First-principles data

Compound  Symmetry  System  Functional  Remark  Result  experiment
ThHf$_2$O$_6$  P-31m  -  DFT (r2SCAN)  -  ρ$_{calc}$ 8.96 g/cm3; energy relative to competing phases 110 meV/atom; cohesive energy (E$_{coh}$) 7.79 eV atom⁻¹  -
Zn$_2$WO$_5$  P-1  spin-paired calculation  DFT (r2SCAN)  -  ρ$_{calc}$ 6.86 g/cm3; cohesive energy (E$_{coh}$) 5.09 eV atom⁻¹  -
amorphous 26.7In$_2$O$_3$-53.3ZnO-6.7Ga$_2$O$_3$-13.3SnO$_2$ (mol%)  -  -  r2SCAN+rVV10  a learned potential made the glass  density d 6.31 g/cm3  -
Tl2CaSe2  R-3m  -  r2SCAN+rVV10  -  ρ$_{calc}$ 6.78 g/cm3; energy relative to competing phases 17 meV/atom; cohesive energy (E$_{coh}$) 3.63 eV atom⁻¹  -
amorphous Zr45Hf27Ta17Al11 oxide  -  -  r2SCAN+rVV10  a learned potential made the glass  volumetric mass density 6.852 g/cm3; modulus of elasticity in tension 133.709 GPa; average cation coordination 6.190; mean bond length 2.074 Å; energy of formation -3.505 eV atom⁻¹  -
amorphous La$_{0.95}$Sc$_{0.05}$O$_{1.11}$N$_{0.26}$  -  -  r2SCAN+rVV10  a learned potential made the glass  volumetric mass density 5.974 g/cm3; modulus of elasticity in tension 73.025 GPa; average cation coordination 5.756; mean bond length 2.442 Å; energy of formation -3.153 eV atom⁻¹  -
chalcopyrite CdGeAs2  I-42d  -  r2SCAN+rVV10  -  ρ$_{calc}$ 5.58 g/cm3; energy relative to competing phases -15 meV/atom; cohesive energy (E$_{coh}$) 3.01 eV atom⁻¹  density 5.6 g/cm³ (chalcopyrite, 298 K, crystalline)
Rb$_2$AuCd  R3m  -  vdW-DF3-opt2  -  ρ$_{calc}$ 4.46 g/cm3; energy relative to competing phases 11 meV/atom; DOS at E$_F$ 0.57 per eV per atom  -
K$_7$GaSbP  C2/m  -  DFT (r2SCAN)  -  ρ$_{calc}$ 1.49 g/cm3; cohesive energy (E$_{coh}$) 1.80 eV atom⁻¹; DOS at E$_F$ 0.349 per eV per atom  -
ZrNb$_2$SnH$_6$  I4/mmm  -  DFT (r2SCAN)  -  ρ$_{calc}$ 6.75 g/cm3; energy relative to competing phases 87 meV/atom; cohesive energy (E$_{coh}$) 3.84 eV atom⁻¹; DOS at E$_F$ 0.28 per eV per atom  -
amorphous Si$_{29}$S$_{71}$  -  -  r2SCAN+rVV10  a learned potential made the glass  density d 1.78 g/cm3  -
La$_2$BiAlO$_6$  I4/m  -  hybrid DFT (HSE06)  -  ρ$_{calc}$ 7.482 g/cm3; average nearest-neighbor distance 2.052 Å; cell parameter a 5.760 Å; lattice parameter c 8.159 Å; average nearest-neighbor distance at the 6-coordinate Bi site 2.294 Å  -
BiInO$_3$  R3c  -  DFT (r2SCAN)  -  ρ$_{calc}$ 8.518 g/cm3; average nearest-neighbor distance 2.151 Å; cell parameter a 5.862 Å; lattice parameter c 14.61 Å; average nearest-neighbor distance at the 6-coordinate In site 2.188 Å  -
bct Sn  I4/mmm  -  DFT (r2SCAN)  -  ρ$_{calc}$ 7.236 g/cm3; average nearest-neighbor distance 3.317 Å; cell parameter a 3.536 Å; average nearest-neighbor distance at the 12-coordinate Sn site 3.390 Å  a = 3.182, c = 5.831 Å (diffraction); Sn (β (white), I41/amd): density 7.31 g/cm³ (293 K)
NaSrAs  P-62m  -  r2SCAN+rVV10  -  ρ$_{calc}$ 3.85 g/cm3; energy relative to competing phases -78 meV/atom; cohesive energy (E$_{coh}$) 3.12 eV atom⁻¹  -
NiF2  Pbcn  -  r2SCAN+rVV10  -  ρ$_{calc}$ 4.99 g/cm3; energy relative to competing phases 8 meV/atom; cohesive energy (E$_{coh}$) 4.48 eV atom⁻¹  NiF2 (P42/mnm): density 4.72 g/cm³ (pycnometry in benzene), cohesive energy 4.26 eV per atom (heats of formation)
Ir$_2$GaAs  Pmn2$_1$  -  r2SCAN+rVV10  -  ρ$_{calc}$ 14.19 g/cm3; energy relative to competing phases 131 meV/atom; cohesive energy (E$_{coh}$) 5.62 eV atom⁻¹; DOS at E$_F$ 0.61 per eV per atom  -
Sc2WC2  C2/m  -  DFT (r2SCAN)  -  ρ$_{calc}$ 7.15 g/cm3; energy relative to competing phases 84 meV/atom; cohesive energy (E$_{coh}$) 6.74 eV atom⁻¹; DOS at E$_F$ 0.40 per eV per atom  -
SnWSe$_5$  P1  -  r2SCAN+rVV10  -  ρ$_{calc}$ 6.66 g/cm3; energy relative to competing phases 28 meV/atom; cohesive energy (E$_{coh}$) 4.05 eV atom⁻¹; DOS at E$_F$ 0.03 per eV per atom  -
CoZn$_3$  P6$_3$/mmc  -  DFT (r2SCAN)  -  ρ$_{calc}$ 8.27 g/cm3; energy relative to competing phases 58 meV/atom; cohesive energy (E$_{coh}$) 2.29 eV atom⁻¹; DOS at E$_F$ 0.40 per eV per atom  -
Hf(CN$_2$)$_2$  P2$_1$/c  -  DFT (r2SCAN)  -  ρ$_{calc}$ 3.69 g/cm3; energy relative to competing phases 42 meV/atom; cohesive energy (E$_{coh}$) 6.44 eV atom⁻¹  -
Ba$_{26}$MgO$_{27}$  R3m  -  r2SCAN0  -  ρ$_{calc}$ 5.94 g/cm3  -
Rh$_2$CoPt$_3$  Cmmm  -  DFT-PBEsol  -  ρ$_{calc}$ 16.87 g/cm3; average nearest-neighbor distance 2.671 Å; cell parameter a 3.815 Å; lattice parameter b 11.44 Å; lattice parameter c 3.836 Å; average distance from Pt to its 8 nearest neighbors 2.690 Å  -
Zn4Ge2O7(O3)  Imm2  -  DFT (r2SCAN)  -  ρ$_{calc}$ 4.09 g/cm3; energy relative to competing phases 146 meV/atom; cohesive energy (E$_{coh}$) 4.02 eV atom⁻¹  -
La$_3$InAs$_3$  P4/nmm  -  DFT (r2SCAN)  -  ρ$_{calc}$ 6.13 g/cm3; energy relative to competing phases 13 meV/atom; cohesive energy (E$_{coh}$) 4.82 eV atom⁻¹; DOS at E$_F$ 0.20 per eV per atom  -
BBi  P2$_1$/m  -  r2SCAN+rVV10  -  ρ$_{calc}$ 8.88 g/cm3; energy relative to competing phases 87 meV/atom; cohesive energy (E$_{coh}$) 4.34 eV atom⁻¹; DOS at E$_F$ 0.27 per eV per atom  -
Pd$_4$Au  Immm  -  DFT (r2SCAN)  -  ρ$_{calc}$ 13.4 g/cm3  -
GaBiN  R-3m  -  r2SCAN+rVV10  -  ρ$_{calc}$ 8.624 g/cm3; average nearest-neighbor distance 2.388 Å; cell parameter a 3.324 Å; lattice parameter c 35.35 Å; average nearest-neighbor distance at the 4-coordinate N site 1.999 Å  -
Gd2RuPt  P4/mmm  -  r2SCAN+rVV10  -  ρ$_{calc}$ 12.34 g/cm3; energy relative to competing phases -1 meV/atom; cohesive energy (E$_{coh}$) 6.09 eV atom⁻¹; DOS at E$_F$ 0.24 per eV per atom  -
Y3Ge2  R-3  -  DFT-PBEsol  -  ρ$_{calc}$ 5.54 g/cm3; energy relative to competing phases 58 meV/atom; DOS at E$_F$ 0.66 per eV per atom  -
AgCu$_2$VSe$_4$  P-42m  -  DFT (r2SCAN)  -  ρ$_{calc}$ 5.21 g/cm3; energy relative to competing phases -6 meV/atom; cohesive energy (E$_{coh}$) 3.70 eV atom⁻¹  -
amorphous 19ZnO-81TeO$_2$ (mol%)  -  -  r2SCAN+rVV10  a learned potential made the glass  density d 5.54 g/cm3  -